Simulation summary

1. Al2NP in P3m1: PET-OMAD-S (machine-learned potential) lowest ω$_{opt}$(Γ) (< 0 if imaginary) 144.8 cm-1, average linear CTE at room temperature 4.935 10⁻⁶/K, in-plane (⊥ c) coefficient of linear thermal expansion at room temperature 10.36 10⁻⁶/K, linear expansion coefficient α$_{∥c}$ at room temperature -5.919 10⁻⁶/K, macroscopic Grüneisen parameter at room temperature 0.777, C$_p$ at room temperature 76.60 J/(mol K)
2. ordered Zn$_{0.25}$Hg$_{0.75}$S in P$\bar{4}$3m: GGA-PBEsol average linear CTE at room temperature 4.198 10⁻⁶/K, macroscopic Grüneisen parameter at room temperature 0.499, C$_p$ at room temperature 46.60 J/(mol K), entropy at 298.15 K 80.32 J/(mol K)
3. Si in Fd-3m, temperature: 300: PET-OMAD, anharmonic (SCPH), at 300 K, on a structure that the potential relaxed and DFT didn't volume at room temperature from SCPH with a machine-learned potential 20.16 Å^3/atom, S$_{vib}$ (300 K, SCPH, MLIP) 20.2 J/(mol K); vs observed: Si (Ia-3): volume = 18.26 Å³/atom (diffraction); Si (diamond, Fd-3m): standard entropy = 18.8 J/(mol K) (298 K)
4. PdPt$_4$Cd$_4$ in I4/mmm: a learned potential, quasi-harmonic to first order, at constant pressure, on a structure that the potential relaxed and DFT didn't molar heat capacity C$_p$ at room temperature using a machine-learning force field 224.1 J/(mol K)
5. Hf$_2$CuH$_3$ in P4/nmm, element: H: PET-MAD, harmonic (on a structure that the potential relaxed and DFT didn't) upper-to-lower edge frequency ratio of the lowest phonon band gap (machine-learning potential, 1 if no gap) 4.48, zero-point energy from a machine-learned potential 116.3 meV per atom, vibrational entropy at 298 K from a machine-learning potential 119.4 J/(mol K), harmonic vibrational heat capacity at T = 298 K using a machine-learning force field (MLFF) 82.2 J/(mol K), average vibrational frequency of H from a machine-learning potential 1117 cm-1, one-dimensional root-mean-square displacement of hydrogen at 298 K (MLIP) 0.143 angstrom
6. Cs$_2$K$_2$AuBi in Cmcm, element: Cs: a learned potential, harmonic, on a structure that the potential relaxed and DFT didn't upper-to-lower edge frequency ratio of the lowest phonon band gap (machine-learning potential, 1 if no gap) 1.15, zero-point energy from a machine-learned potential 11.6 meV per atom, vibrational entropy at 298 K from a machine-learning potential 352.2 J/(mol K), average vibrational frequency of Cs from a machine-learning potential 48 cm-1
7. B2 MgAu in Pm$\bar{3}$m: GGA-PBEsol average linear CTE at room temperature 19.08 10⁻⁶/K, macroscopic Grüneisen parameter at room temperature 2.336, C$_p$ at room temperature 49.48 J/(mol K), entropy at 298.15 K 81.60 J/(mol K); vs observed: heat capacity = 49.8 J/(mol K) (290 to 373 K, mean over 17-100 C)
8. ZrRuH in P4/mmm, element: H: PET-MAD, harmonic (on a structure that the potential relaxed and DFT didn't) upper-to-lower edge frequency ratio of the lowest phonon band gap (machine-learning potential, 1 if no gap) 3.13, zero-point energy from a machine-learned potential 83.5 meV per atom, vibrational entropy at 298 K from a machine-learning potential 67.5 J/(mol K), harmonic vibrational heat capacity at T = 298 K using a machine-learning force field (MLFF) 52.8 J/(mol K), average vibrational frequency of H from a machine-learning potential 1021 cm-1, one-dimensional root-mean-square displacement of hydrogen at 298 K (MLIP) 0.142 angstrom
9. rock-salt NaBr in Fm-3m: PET-OMAD-S (machine-learned potential) average linear CTE at room temperature 40.86 10⁻⁶/K, macroscopic Grüneisen parameter at room temperature 1.665, C$_p$ at room temperature 51.58 J/(mol K), entropy at 298.15 K 86.88 J/(mol K); vs observed: linear thermal expansion coefficient = 42.3 10⁻⁶/K (293 K), Grüneisen parameter = 1.72, heat capacity = 51.38 J/(mol K) (298 K), standard entropy = 83.7 J/(mol K) (B1, 298 K)
10. HfCu$_2$Si$_2$ in I4/mmm: r²SCAN, harmonic, at constant volume r²SCAN-calculated harmonic lattice heat capacity C$_v$ at 298 K 110.5 J/(mol K)
11. rock salt rubidium chloride (RbCl) in Fm$\bar{3}$m: GGA-PBEsol average linear CTE at room temperature 38.08 10⁻⁶/K, macroscopic Grüneisen parameter at room temperature 1.629, C$_p$ at room temperature 51.74 J/(mol K), entropy at 298.15 K 95.38 J/(mol K); vs observed: linear thermal expansion coefficient = 35.3 10⁻⁶/K (NaCl structure, 283 K, dilatometer), Grüneisen parameter = 0 (NaCl structure, low-temperature limit (T to 0 K)), heat capacity = 51 J/(mol K) (283 K), standard entropy = 95.9 J/(mol K) (298 K)
12. B2 TiRu in Pm$\bar{3}$m: PET-OMAD-S (machine-learned potential) average linear CTE at room temperature 7.682 10⁻⁶/K, macroscopic Grüneisen parameter at room temperature 1.770, C$_p$ at room temperature 46.16 J/(mol K), entropy at 298.15 K 53.32 J/(mol K)
13. rock-salt TiC in Fm-3m: PET-OMAD-S (machine-learned potential) average linear CTE at room temperature 4.167 10⁻⁶/K, macroscopic Grüneisen parameter at room temperature 1.184, C$_p$ at room temperature 35.00 J/(mol K), entropy at 298.15 K 25.94 J/(mol K); vs observed: linear thermal expansion coefficient = 7.6 10⁻⁶/K (CVD fiber), heat capacity = 8.08 cal/(mol K) (298.15 K, low-temperature calorimetry), standard entropy = 24.2 J/(mol K) (298 K)
14. rock-salt HfC in Fm-3m: GGA-PBEsol average linear CTE at room temperature 5.338 10⁻⁶/K, macroscopic Grüneisen parameter at room temperature 1.601, C$_p$ at room temperature 37.90 J/(mol K), entropy at 298.15 K 38.80 J/(mol K); vs observed: linear thermal expansion coefficient = 6.3 10⁻⁶/K (ceramic, mean up to the given temperature), heat capacity = 36.2 J/(mol K) (ceramic), standard entropy = 40.1 J/(mol K) (298 K)
15. CuAu-ordered GaAs$_{0.5}$Sb$_{0.5}$ in P$\bar{4}$m2: GGA-PBEsol lowest ω$_{opt}$(Γ) (< 0 if imaginary) 57.05 cm-1, average linear CTE at room temperature 6.448 10⁻⁶/K, in-plane (⊥ c) coefficient of linear thermal expansion at room temperature 6.591 10⁻⁶/K, linear expansion coefficient α$_{∥c}$ at room temperature 6.160 10⁻⁶/K, macroscopic Grüneisen parameter at room temperature 0.744, C$_p$ at room temperature 47.36 J/(mol K)
16. Li$_2$PdIn in F$\bar{4}$3m: GGA-PBEsol lowest ω$_{opt}$(Γ) (< 0 if imaginary) 144.0 cm-1, average linear CTE at room temperature 17.59 10⁻⁶/K, macroscopic Grüneisen parameter at room temperature 1.501, C$_p$ at room temperature 92.80 J/(mol K), entropy at 298.15 K 124.48 J/(mol K)
17. baddeleyite-type titania (TiO2) in P2$_1$/c: GGA-PBEsol lowest ω$_{opt}$(Γ) (< 0 if imaginary) 136.2 cm-1, average linear CTE at room temperature 7.304 10⁻⁶/K, macroscopic Grüneisen parameter at room temperature 1.369, C$_p$ at room temperature 54.33 J/(mol K), entropy at 298.15 K 42.15 J/(mol K); vs observed: TiO2 (P42/mnm): standard entropy = 50.22 J/(mol K) (298.15 K, relaxation calorimetry); TiO2 (phase not stated): heat capacity = 55 J/(mol K) (298 K); TiO2 (rutile, P42/mnm): linear thermal expansion coefficient = 8.3 10⁻⁶/K (ceramic), Grüneisen parameter = 1.72 (298 K, thermal, from Hill average bulk modulus, ultrasonic pulse)
18. ordered InP$_{0.5}$As$_{0.5}$ in I$\bar{4}$2d: PET-OMAD-S (machine-learned potential) lowest ω$_{opt}$(Γ) (< 0 if imaginary) 56.55 cm-1, average linear CTE at room temperature 3.800 10⁻⁶/K, macroscopic Grüneisen parameter at room temperature 0.469, C$_p$ at room temperature 46.50 J/(mol K), entropy at 298.15 K 71.52 J/(mol K)
19. rhombohedral aluminium carbide (Al4C3): PET-OMAD-S (machine-learned potential) lowest ω$_{opt}$(Γ) (< 0 if imaginary) 158.7 cm-1, average linear CTE at room temperature 5.689 10⁻⁶/K, in-plane (⊥ c) coefficient of linear thermal expansion at room temperature 5.566 10⁻⁶/K, linear expansion coefficient α$_{∥c}$ at room temperature 5.934 10⁻⁶/K, macroscopic Grüneisen parameter at room temperature 1.134, C$_p$ at room temperature 118.37 J/(mol K); vs observed: heat capacity = 27.91 cal/(mol K) (298 K)
20. SrBaNa3N in P3m1: PBEsol, harmonic, at constant volume PBEsol harmonic phonon heat capacity C$_V$ at 298 K 144.6 J/(mol K)
21. Cs$_3$Ir$_2$Br$_9$ in P6$_3$/mmc, element: Cs: r²SCAN, harmonic, at constant volume r²SCAN-calculated harmonic lattice heat capacity C$_v$ at 298 K 339 J/(mol K)
22. half-Heusler LiMgSb: PBEsol, harmonic, at constant volume PBEsol harmonic phonon heat capacity C$_V$ at 298 K 68.7 J/(mol K)
23. AlNbO4 in C2/c: GGA-PBEsol lowest ω$_{opt}$(Γ) (< 0 if imaginary) 163.7 cm-1, average linear CTE at room temperature 9.373 10⁻⁶/K, macroscopic Grüneisen parameter at room temperature 2.043, C$_p$ at room temperature 105.72 J/(mol K), entropy at 298.15 K 84.18 J/(mol K); vs observed: AlNbO4 (C2/m): heat capacity = 98.88 J/(mol K) (polycrystal, 273 K, DSC)
24. Pt in Fm-3m: GGA-PBEsol average linear CTE at room temperature 8.255 10⁻⁶/K, macroscopic Grüneisen parameter at room temperature 2.571, C$_p$ at room temperature 25.79 J/(mol K), entropy at 298.15 K 40.86 J/(mol K); vs observed: linear thermal expansion coefficient = 8.9 10⁻⁶/K (99.9% pure), Grüneisen parameter = 2.54 (derived from expansion, compressibility and heat capacity), heat capacity = 25.9 J/(mol K) (fcc, 298 K), standard entropy = 41.63 J/(mol K) (fcc, 298 K)